Formula, Symmetry, Case, Theory, Remark, Result, measured
LuPt₂Al₂, "I4/mmm, tetragonal", -, r2SCAN, -, calculated E_gap 0.00 eV, -
chalcopyrite BeSiN₂, "I4̄2d, tetragonal", "carriers: electrons, per-atom: 0.1", r2SCAN, -, "superconducting critical temperature Tc with 0.1 added electrons per atom in r2SCAN 19.2 K; anisotropic Tc at a doping of 0.1 electrons per atom (r2SCAN) 19.3 K; λ (r2SCAN, electron doping of 0.1 e/atom) 0.72; logarithmic average phonon frequency ω_log at a doping of 0.1 electrons per atom in r2SCAN 46.9 meV", -
wurtzite InP, -, -, WC, -, wavenumber of the lowest-lying optical phonon at the Brillouin zone centre (negative if imaginary) 49.70 cm^-1, -
WMoSe₂S₂, "P6̄m2, hexagonal", "SL with (m, n) = (4, 4)", LDA, -, hole effective mass (harmonic mean over directions) 0.768 m_0, -
YC2O4Br3, C2/m, -, r²SCAN+rVV10, -, crystal density 3.04 g/cm3; E_coh 5.17 eV/atom, -
BaCd2As2, I4/mmm, -, r²SCAN+rVV10, -, formation energy -0.75 eV/atom, -
NaPb₂SbTe₄, "C2/m, monoclinic", -, r2SCAN, -, crystal density 6.63 g/cm3; energy relative to the most stable decomposition products 3 meV per atom; E_coh 2.81 eV/atom, -
NaCd(SCN)3, P63/m, -, r2SCAN, -, formation energy -0.04 eV/atom, -
half-Heusler TiPdGe, -, -, PBEsol, without LO-TO splitting, highest Γ-point phonon frequency 249 cm^-1, -
cubic Laves phase YRh₂, -, -, r2SCAN, -, formation energy -0.78 eV/atom, "formation enthalpy -196.2 kJ/mol (powder, direct synthesis calorimetry at 1473 K)"
Li₆Mn₅O₈, "C2, monoclinic", -, r2SCAN, -, crystal density 3.69 g/cm3; energy relative to the most stable decomposition products 36 meV per atom; E_coh 4.47 eV/atom, -
Li₂CaTl, "Fm3̄m, cubic", -, r2SCAN, -, hyperbolic bandwidth 0.00 eV; CIELAB chroma 4; color coordinate L* 73; a* 1; b* (yellowness/blueness) -4; smallest principal plasma frequency ħω_p 4.16 eV, -
GaAl₂BO₆, "Pmn2₁, orthorhombic", -, r2SCAN, -, net spin moment 0.00 μB/atom, -
Cs₂MgAg₂P₂, "C2/m, monoclinic", -, HSE06, -, calculated lowest direct bandgap 2.45 eV; crystal density 3.53 g/cm3; energy relative to the most stable decomposition products 87 meV per atom, -
monoclinic Cs₂CdI₄, "P2₁/m, monoclinic", -, r²SCAN+rVV10, -, formation energy -1.35 eV/atom, -
LiAlO₂, "P3m1, trigonal", -, PBE, -, "wavenumber of the lowest-lying optical phonon at the Brillouin zone centre (negative if imaginary) 172.2 cm^-1; orientationally averaged electronic relative permittivity εr,∞ 3.075; long-wavelength index of refraction (isotropic average) 1.754", "LiAlO2 (phase not stated): refractive index 1.606 (at 589 nm, along c)"
Tb3Ni2Cd3, Amm2, -, r2SCAN, -, crystal density 8.88 g/cm3; energy relative to the most stable decomposition products 33 meV per atom; Fermi-level density of states 0.68 per eV per atom, -
Cd₅Al₃B₄, "P6̄m2, hexagonal", -, r2SCAN, -, modulus of rigidity 35 GPa; Young's modulus E 89 GPa, -
BN, "P6̄m2, hexagonal", "2D sheet, 4L", LDA, doubtful: it includes the strain energy of another functional's geometry, energy of cleavage 0.16 J/m², -
shandite-type Ni₃Sn₂S₂, "R3̄m, rhombohedral", at 7.5 gigapascals, PBEsol, -, average DOS within approximately ±0.2 eV of the Fermi level 0.479 states/eV per atom, -
Ra2CaCl6, P-62m, -, HSE06, -, calculated E_gap 5.44 eV, -
Li₂CuB, "P3̄m1, trigonal", -, r²SCAN+rVV10, -, crystal density 2.93 g/cm3; energy relative to the most stable decomposition products 172 meV per atom; E_coh 3.37 eV/atom; Fermi-level density of states 0.24 per eV per atom, -
RbSc₄Se₅, "R3m, rhombohedral", -, r²SCAN+rVV10, -, "smallest principal plasma frequency ħω_p 0.76 eV; flat-surface absorptance averaged over the solar spectrum 59 %; LSPR quality factor −ε′/ε″ (λ = 633 nm) 0.00; optical reflectance for 633 nm light 9 %; T_vis (daylight, 200 nm thick film) 11 %; variation of reflectance R with polarisation at 633 nm 4 points", -
Li₃CrO₄, "Pmn2₁, orthorhombic", -, HSE06, -, formation energy -2.02 eV/atom, -